Computed values

1. ScZr8Co9Ni3Sn9 (space group P31m): r²SCAN max. atomic moment 1.34 Bohr magnetons, volume magnetization μ_0M 0.04 T, absolute DOS spin polarization at E_F 67 %
2. tetragonal copper chromite (space group I41/amd): r²SCAN+U max. atomic moment 2.40 Bohr magnetons, volume magnetization μ_0M 0.82 T, FM stabilisation energy against the most favourable competing order 4 meV per magnetic atom; vs lab value: ordered moment = 2.61 μB (for Cr, the total of its ferrimagnetic and antiferromagnetic components, at 2 K, by neutron diffraction, on a powder), saturation moment per atom = 0.071 μB (tetragonal spinel (c/a < 1), approximate)
3. Sr3TaO5 (space group R3): r²SCAN max. atomic moment 0.15 Bohr magnetons, volume magnetization μ_0M 0.00 T, FM stabilisation energy against the most favourable competing order -3 meV per magnetic atom
4. UAu4Ge2 (space group Cmmm): r²SCAN (remark: the magnetic order is undecided) max. atomic moment 2.73 Bohr magnetons, volume magnetization μ_0M 0.00 T, absolute DOS spin polarization at E_F 0.00 %, FM stabilisation energy against the most favourable competing order -1 meV per magnetic atom
5. Ni8CoRh15O32 (space group P-1): HSE06 (remark: the magnetic order is undecided) max. atomic moment 1.67 Bohr magnetons, volume magnetization μ_0M 0.00 T, FM stabilisation energy against the most favourable competing order -1 meV per magnetic atom
6. orthorhombic lanthanum vanadite: r²SCAN+U max. atomic moment 1.47 Bohr magnetons, volume magnetization μ_0M 0.00 T, FM stabilisation energy against the most favourable competing order -25 meV per magnetic atom; vs lab value: ordered moment = 1.3 μB (distorted perovskite, for V, neutron scattering)
7. HgReCl6 (space group C2): r²SCAN+rVV10 max. atomic moment 1.75 Bohr magnetons, volume magnetization μ_0M 0.00 T, FM stabilisation energy against the most favourable competing order -40 meV per magnetic atom
8. YMnZr2N4 (space group R3m): r²SCAN max. atomic moment 3.60 Bohr magnetons, volume magnetization μ_0M 0.00 T, absolute DOS spin polarization at E_F 0.00 %, FM stabilisation energy against the most favourable competing order -253 meV per magnetic atom
9. Li2MgMn3O8 (space group P4332): r²SCAN max. atomic moment 2.51 Bohr magnetons, volume magnetization μ_0M 0.77 T, FM stabilisation energy against the most favourable competing order 3 meV per magnetic atom; vs lab value: ordered moment = 3 μB (cation-ordered cubic spinel, powder, for Mn, 1.8 K, SQUID magnetisation isotherm up to 7 T), net moment = 0.643 μB/atom (roughly, at 1.8 K, by magnetisation measurements, on a polycrystal)
10. CrSn3P4 (space group P-3): r²SCAN+rVV10 (remark: the magnetic order is undecided) max. atomic moment 2.74 Bohr magnetons, volume magnetization μ_0M 0.18 T, absolute DOS spin polarization at E_F 1 %, FM stabilisation energy against the most favourable competing order -1 meV per magnetic atom
11. Gd5Au2Te (space group I4/mcm): r²SCAN max. atomic moment 7.45 Bohr magnetons, volume magnetization μ_0M 2.13 T, absolute DOS spin polarization at E_F 28 %, FM stabilisation energy against the most favourable competing order 19 meV per magnetic atom
12. MnIn14GeTe8Se16 (space group Cm): r²SCAN+rVV10 (remark: the magnetic order is undecided) max. atomic moment 4.27 Bohr magnetons, volume magnetization μ_0M 0.04 T, FM stabilisation energy against the most favourable competing order 0.0 meV per magnetic atom
13. gamma-iron oxyhydroxide (space group Cmcm): r²SCAN+U max. atomic moment 3.96 Bohr magnetons, volume magnetization μ_0M 0.00 T, FM stabilisation energy against the most favourable competing order -110 meV per magnetic atom; vs lab value: FeO2H (Pnma): ordered moment = 3.8 μB (powder, for Fe, quoted from Bocquet and Kennedy); FeO2H (α, goethite, Pnma): saturation magnetisation = 0.0025 T (298 K, approximate, weak ferromagnetism of antiferromagnet)
14. VAlB (space group Cmcm): r²SCAN (remark: the magnetic order is undecided) max. atomic moment 0.19 Bohr magnetons, volume magnetization μ_0M 0.08 T, absolute DOS spin polarization at E_F 26 %, FM stabilisation energy against the most favourable competing order 0.0 meV per magnetic atom
15. Zr6FeSb2 (space group P-62m): r²SCAN max. atomic moment 2.03 Bohr magnetons, volume magnetization μ_0M 0.00 T, absolute DOS spin polarization at E_F 0.00 %, FM stabilisation energy against the most favourable competing order -5 meV per magnetic atom
16. Ho2CrO2S4 (space group P21/c): r²SCAN+rVV10 (remark: 4f moments left out; the magnetic order is undecided) max. atomic moment 2.56 Bohr magnetons, volume magnetization μ_0M 0.20 T, absolute DOS spin polarization at E_F 49 %, FM stabilisation energy against the most favourable competing order 0.0 meV per magnetic atom
17. Hf5Ti2B2 (space group P21): r²SCAN max. atomic moment 0.67 Bohr magnetons, volume magnetization μ_0M 0.00 T, absolute DOS spin polarization at E_F 0.00 %, FM stabilisation energy against the most favourable competing order -6 meV per magnetic atom
18. CuMg4O5 (space group C2/m): r²SCAN+U+rVV10 (remark: the magnetic order is undecided) max. atomic moment 0.72 Bohr magnetons, volume magnetization μ_0M 0.13 T, FM stabilisation energy against the most favourable competing order 0.0 meV per magnetic atom
19. MoNi5 (space group P-62m): r²SCAN (remark: the magnetic order is undecided) max. atomic moment 0.21 Bohr magnetons, volume magnetization μ_0M 0.12 T, absolute DOS spin polarization at E_F 21 %, FM stabilisation energy against the most favourable competing order 1 meV per magnetic atom
20. La22GdThO32Cl8 (space group P4mm): r²SCAN max. atomic moment 6.87 Bohr magnetons, volume magnetization μ_0M 0.00 T, FM stabilisation energy against the most favourable competing order -2 meV per magnetic atom
21. V6MnSn (space group Pm-3): r²SCAN max. atomic moment 2.73 Bohr magnetons, volume magnetization μ_0M 0.03 T, absolute DOS spin polarization at E_F 1 %, FM stabilisation energy against the most favourable competing order 116 meV per magnetic atom
22. MgNiZrO4 (space group P2): r²SCAN+U (remark: the magnetic order is undecided) max. atomic moment 1.66 Bohr magnetons, volume magnetization μ_0M 0.06 T, FM stabilisation energy against the most favourable competing order -101 meV per magnetic atom
23. CrTc4Si3 (space group I4/mcm): r²SCAN max. atomic moment 2.26 Bohr magnetons, volume magnetization μ_0M 0.00 T, absolute DOS spin polarization at E_F 0.00 %, FM stabilisation energy against the most favourable competing order -303.9 meV per magnetic atom
24. WCo7 (space group P-6m2): r²SCAN max. atomic moment 2.03 Bohr magnetons, volume magnetization μ_0M 1.15 T, absolute DOS spin polarization at E_F 50 %, FM stabilisation energy against the most favourable competing order 64 meV per magnetic atom